DFT results

| Formula | Space group | System | Functional | Result | measured |
|---|---|---|---|---|---|
| Ti3Cu4In | P4/mmm | - | r²SCAN | electronic density of states near the Fermi level (within about 0.4 eV) 0.646 states/eV per atom; electron spin polarization in an energy window around E_F 11.66 %; maximum local spin moment 0.961 μB | - |
| La3Pd4Hg4 | Immm | - | optB88-vdW | electronic density of states near the Fermi level (within about 0.4 eV) 0.554 states/eV per atom | - |
| As1 Bi1 Ga1 In1 | Pmm2, #25 | 3 + 3 superlattice | TASK | electronic density of states near the Fermi level (within about 0.4 eV) 0.052 states/eV per atom | - |
| L21 Co₂FeSi | - | - | optB86b-vdW | electronic density of states near the Fermi level (within about 0.4 eV) 1.181 states/eV per atom; electron spin polarization in an energy window around E_F -67.81 %; maximum local spin moment 2.692 μB | ordered moment = 2.6 μB (L2_1 full Heusler, for Fe, 300 K, XMCD at L2) |